formula, symmetry, case, theory, remark, result, measured
Ru6Ti5As(0 0 1) surface, Immm, 6.4 Å slab, MACE-MPA-0 (machine-learned potential), -, surface energy σ 2.41 J m⁻², -
Cu4Zr7S16, R3m, "P on S's site, site 9b at 0.17 0.83 0.26", r2SCAN with HSE06 band edges, -, "E_ZPL (hole capture, initial charge -1) 0.77 eV; Franck–Condon shift for hole capture at charge -1 0.25 eV; avg. phonon energy (h⁺ capture at q = -1) 16 meV; lower bound on the HR factor for hole capture at charge -1 15.0; classical hole capture barrier (q = -1) 0.28 eV; PL band maximum ħω_max for radiative capture of a VBM hole in charge state -1 0.52 eV", -
TcCs2IBr5, I4mm, -, r2SCAN+rVV10, -, maximum local spin magnetic moment μ_spin within a sphere 2.22 μ_B, -
CsKCl2, R-3m, -, r2SCAN+rVV10, -, electron mass m* in the basal (ab) plane 0.43 m0; electron effective mass along [001] 0.47 m0, -
GdNaAs2O7, C2, -, r2SCAN, -, energy above the hull (EAH) 27 meV atom⁻¹; cohesive energy E_c 4.91 eV per atom; calculated density 4.52 g/cm3, -
tetragonal TiZn2O4, -, "Mn-for-Zn substitution (4-fold site), 1 in every 8 substituted", HSE06, -, "lattice parameter along the a axis 6.025 Å; lattice parameter c 8.426 Å; ⟨d_NN⟩ (dopant site, 4-fold coordination) 2.033 Å; lattice volume change on a per-atom basis 0.963 %", -
ZrBaO3, I4/mcm, -, TASK, -, calculated E_g 4.43 eV, "ZrBaO3 (perovskite, Pm-3m): band gap = 5.0 eV (powder, optical spectroscopy)"
BaPdTeO6, P312, Sb on Te's site, r2SCAN with HSE06 band edges, -, ZPL of the conduction-band-to-defect transition (initial charge state 0) 2.03 eV; reorganization energy for electron capture by the q = 0 defect 0.33 eV; mean energy of the phonons coupled to electron capture by a center of charge 0 54 meV; lower bound on the HR factor for electron capture at charge 0 6.1; classical energy barrier to non-radiative electron capture by the defect in charge state 0 2.22 eV; PL peak position for radiative electron capture by the 0 charge state 1.71 eV, -
SnTi3O8(0 1 0) surface, P2, -, r2SCAN, -, surface energy σ 1.33 J m⁻², -
ordered CdS0.8Se0.2, I-4, -, PET-OMAD-S (machine-learned potential), -, lowest optical-branch frequency at the BZ center (negative for an imaginary mode) 51.39 cm⁻¹; orientation-averaged phonon thermal conductivity at 300 K 9.663 W/m·K; κ_L perpendicular to c at 300 K 9.950 W/m·K; lattice thermal conductivity in the c direction at 300 K 9.087 W/m·K; directionally averaged lattice thermal conductivity at 300 K without isotope scattering 9.959 W/m·K, -
C6H10Cl6O2, P21/c, -, r2SCAN+rVV10, -, modulus of elasticity in shear 5.0 GPa; E 12.9 GPa; Poisson ratio (ν) 0.30; calculated density 1.78 g/cm3; bulk modulus 10.6 GPa; elastic anisotropy (universal index) 0.80, -
ZnHg2Be3Se6, P3m1, lattice fixed to that of Be3Hg2ZnS6, r2SCAN, -, lowest optical-branch frequency at the BZ center (negative for an imaginary mode) -31.24 cm⁻¹, -
GdAl22O34, P-1, -, r2SCAN shifted to the HSE06 gap, -, "principal refractive index at 589 nm (axis inclined 19° to c) 1.67; RI at 589 nm (vibration direction 32° from b) 1.67; n (λ = 589 nm, E at 30° to a) 1.75", -
InZn5Ba6, Cmmm, -, r2SCAN, -, average volume of barium atoms by Bader partitioning 31.4 Å³; average volume of zinc atoms by Bader partitioning 36.9 Å³; average volume of indium atoms by Bader partitioning 44.6 Å³, -
TiTa2Rh9, P4/mmm, -, r2SCAN, -, principal component of the electric field gradient at the titanium site 0.30 ×10²¹ V/m²; (V_xx − V_yy)/V_zz at the Ti site 0.00; modulus of the titanium nuclear quadrupole coupling e²Qq/h 1.80 MHz; Ti NQR frequency ν_NQR (highest line) 0.385 MHz; principal component of the electric field gradient at the tantalum site -0.77 ×10²¹ V/m²; (V_xx − V_yy)/V_zz at the Ta site 0.00, -
Pb3BaK2O8, R3m, -, r2SCAN shifted to the HSE06 gap, -, static refractive index n(0) 2.01; ion-clamped dielectric constant 4.03; 589 nm refractive index 2.13; optical birefringence (λ → ∞) 0.122; birefringence at a wavelength of 589 nm 0.164; direct optical absorption onset E_onset at 1 μm⁻¹ 2.41 eV, -
L21 InTiCu2, -, -, r2SCAN, -, SC transition temperature (mu star = 0.10) 0.00 K; SC transition temperature (mu star = 0.16) 0.00 K, -
Zr5SiBi3, P63/mcm, -, r2SCAN, -, principal component of the electric field gradient at the silicon site 3.72 ×10²¹ V/m²; (V_xx − V_yy)/V_zz at the Si site 0.00; principal component of the electric field gradient at the bismuth site -19.3 ×10²¹ V/m²; (V_xx − V_yy)/V_zz at the Bi site 0.81; modulus of the bismuth nuclear quadrupole coupling e²Qq/h 197 MHz; Bi NQR frequency ν_NQR (highest line) 31.0 MHz, -
AlPt2TiCa, I-4m2, -, r2SCAN, -, bandgap calculated with spin–orbit coupling (SOC) 0.00 eV, -
MgSrAsH, P4/nmm, -, r2SCAN, -, electron mass m* in the basal (ab) plane 0.41 m0; electron effective mass along [001] 0.36 m0, -
Sr3Cr(BO3)3, R-3, -, r2SCAN+U, -, Pugh's ratio B/G 1.87; longitudinal sound velocity v_L 6.30 km s⁻¹; v_t 3.52 km s⁻¹; average sound speed v_avg 3.92 km s⁻¹; T_D 514 K; minimum lattice contribution to the thermal conductivity 1.4 W/m·K, -
Al3Ga3InSb7, P1, "neutral Al antisite on the Sb site (site 1 of 7), supercell of 28 atoms", PBEsol, -, calculated electronic gap between occupied and empty levels 0.000 eV, -
Rh7Ta3, C2/m, -, r2SCAN, -, optical reflectivity R at 450 nm 60 %; optical reflectivity R at 550 nm 58 %; optical reflectivity R at 633 nm 57 %; optical reflectivity R at 650 nm 57 %, -
In3Zn8La3, C2/m, "Cd-for-In substitution (8-fold site), 1 in every 6 substituted", PBEsol, -, mean density of states in a window of roughly ±0.4 eV centred on E_F 0.531 states/eV per atom, -
SrPdPtAl2, P4/nmm, -, r2SCAN, -, formation energy per atom -0.95 eV per atom, -
AlCe3S6, Cmc21, -, r2SCAN shifted to the HSE06 gap, -, calculated excess of the optical onset over the energy gap 0.01 eV; direct optical absorption onset E_onset at 10 μm⁻¹ 4.77 eV; direct absorption coefficient at 589 nm 0.00 per μm; ideal PCE at 0.5 μm absorber thickness (direct transitions only) 7.2 %, -
ordered Sr0.5Ca0.5H2, Pnma, -, r2SCAN, -, principal component of the electric field gradient at the strontium site 4.00 ×10²¹ V/m²; (V_xx − V_yy)/V_zz at the Sr site 0.32; modulus of the strontium nuclear quadrupole coupling e²Qq/h 29.5 MHz; Sr NQR frequency ν_NQR (highest line) 4.87 MHz; principal component of the electric field gradient at the calcium site 1.92 ×10²¹ V/m²; (V_xx − V_yy)/V_zz at the Ca site 0.43, -
C12H12Eu2O16, P-1, -, r2SCAN+rVV10, -, local magnetic moment on Eu 5.98 μ_B, -
In3KCl6, P21/c, -, r2SCAN+rVV10, -, energy above the hull (EAH) 29 meV atom⁻¹; cohesive energy E_c 3.12 eV per atom; calculated density 3.42 g/cm3, -
Mn2PbTl3Cl9, P-3m1, -, HSE06, -, calculated lowest direct bandgap 4.39 eV; bandgap calculated with spin–orbit coupling (SOC) 3.93 eV, -
NaAgBaSe2, Cmme, -, r2SCAN, doubtful, m_h* (harmonic average over directions) 0.689 m0, -
AlSb(110) [F-43m]/RbSmSe2(10-14) [R-3m], -, -, r2SCAN+rVV10, -, work of separation W_sep 0.522 J m⁻²; closest atomic contact across the interface 2.45 Å; interfacial dipole 1.30 eV, -